Simulation summary

When RbAuSiS3 in C2/m is calculated with r2SCAN+rVV10, the volume per atom is 26.8 Å3/atom. When CaMgHgPb in F$\bar{4}$3m, cubic is calculated with r2SCAN, the volume per atom is 25.6 Å3/atom. When Y$_5$Mg in P$\bar{6}$m2, hexagonal is calculated with HSE06, the volume per atom is 32.7 Å3/atom. We ran r2SCAN+rVV10 on C$_{10}$H$_6$BrN$_3$S in P$\bar{1}$, triclinic and found that its volume per atom is 11.7 Å3/atom. Measurements on it find a volume of 12.44 Å³/atom (293 K, diffraction).